Computed values

Calculations on Hf2ON2 (space group P1) with r²SCAN yield an electron band mass of 0.68 mₑ.
Calculations on AgCu2AsTe4 (space group I-42m) with r²SCAN+rVV10 yield a volume-specific absorption cross-section σ_abs/V of a small sphere in H₂O (400–700 nm) of 15 μm²/μm³ and a volume-specific absorption cross-section σ_abs/V of a small sphere in H₂O (700–1350 nm) of 7.3 μm²/μm³.
With r²SCAN, we obtain for orthorhombic ScPd4Pt (space group Cmmm, orthorhombic) a shear modulus of 60.7 GPa, a Young's modulus of elasticity of 164 GPa, a Poisson's coefficient ν of 0.35, a mass density of 11.9 g cm⁻³, a bulk modulus under hydrostatic loading of 178 GPa and an A^U of 1.4.
With PBEsol, we obtain for BaSbO3 (space group R-3) a calculated direct band gap of 1.689 eV. Measurements on BaSbO3 (breathing-distorted cubic perovskite, Fm-3m) find a smallest direct gap of 2.54 eV (powder, 300 K, diffuse reflectance spectroscopy).
With r²SCAN, we obtain for a (112)-oriented surface of tetragonal Al2S3 (terminated by a half-occupied layer of AlS2, with AlS2 and S beneath) a surface energy σ of 0.4 J m-2.
Calculations on Ag7AuSn2Sb2 (space group Fmm2) with PET-MAD-S 1.6 (machine-learned potential) yield an atomic volume of 21 Å³/atom.
Calculations on tetragonal BaSrF4 (space group I41/amd, tetragonal) with r²SCAN yield a F_vib including zero-point energy at 50 K of 36 meV/atom, a F_vib including zero-point energy at 100 K of 34 meV/atom, a F_vib including zero-point energy at 200 K of 18 meV/atom, a F_vib including zero-point energy at 298 K of -8 meV/atom, a F_vib including zero-point energy at 600 K of -129 meV/atom and a F_vib including zero-point energy at 1000 K of -350 meV/atom.
With r²SCAN+rVV10, we obtain for CsRb2PaCl8 (space group P2/m) a principal component of the electric field gradient at the cesium site of -13.8 ×10²¹ V/m², an EFG asymmetry (Cs) of 0.43, an abs(CQ) for Cs of 1.15 MHz, a maximum cesium nuclear quadrupole resonance (NQR) frequency of 0.241 MHz, a principal component of the electric field gradient at the rubidium site of 5.33 ×10²¹ V/m² and an EFG asymmetry (Rb) of 0.55.
Calculations on C7H11NO8Sr (space group P-1) with r²SCAN+rVV10 yield a minimum oxygen–hydrogen bond distance d_min of 0.97 Å, a minimum carbon–hydrogen bond distance d_min of 1.08 Å, a minimum carbon–oxygen bond distance d_min of 1.25 Å, a minimum carbon–nitrogen bond distance d_min of 1.33 Å, a first-neighbor distance r(C–C) of 1.39 Å and a minimum strontium–oxygen bond distance d_min of 2.56 Å.
With r²SCAN, we obtain for cubic VPd3 (space group Pm-3m, cubic) a reflectivity (450 nm) of 56 %, a reflectivity (550 nm) of 59 %, a reflectivity (633 nm) of 61 % and a reflectivity (650 nm) of 61 %.
With r²SCAN, we obtain for LaAu2Al5 (space group Immm) a reflectivity (450 nm) of 65 %, a reflectivity (550 nm) of 61 %, a reflectivity (633 nm) of 59 % and a reflectivity (650 nm) of 58 %.
Calculations on triclinic C14H15NO2S (space group P-1, triclinic) with r²SCAN+rVV10 yield an energy above the ground-state hull of 182 meV/atom, a cohesive energy (E_coh) of 4.89 eV per atom and a mass density of 1.41 g cm⁻³.
Calculations on monoclinic InNbO4 with PBE+D3 yield a compression modulus of 167 GPa. In the lab, it shows a bulk modulus of 179 GPa (powder, synchrotron X-ray diffraction under pressure).
With r²SCAN + spin-orbit coupling, we obtain for free carriers (electrons) in tetragonal SrCa2SbN (space group P4/mmm, tetragonal) (remark: The undoped crystal's own electrons and holes change the coefficient by 10 μV/K or more up to 10¹⁸ per cm³ at 600 K and up to 10¹⁹ at 900 K, and the second set's often at heavier doping and lower temperature too. Those values hang on the gap, and on giving electrons and holes the same relaxation time. r2SCAN usually makes a gap too narrow. HSE06 gives these bands a gap of 0.87 eV) a maximum S²σ/τ at 300 K of 5.2 ×10¹⁰ W/(m K² s), a maximum S²σ/τ at 600 K of 14 ×10¹⁰ W/(m K² s) and a maximum S²σ/τ at 900 K of 25 ×10¹⁰ W/(m K² s).
With r²SCAN, we obtain for orthorhombic VWRhPt (space group Pmmm, orthorhombic) a minimum rhodium–platinum bond distance d_min of 2.70 Å and a minimum vanadium–tungsten bond distance d_min of 2.70 Å.
With r²SCAN+U, we obtain for monoclinic Cs4FeO4 (space group P21/c, monoclinic) a mean Cs Bader volume of 33.9 Å^3, a mean Fe Bader volume of 9.3 Å^3 and a mean O Bader volume of 17.8 Å^3.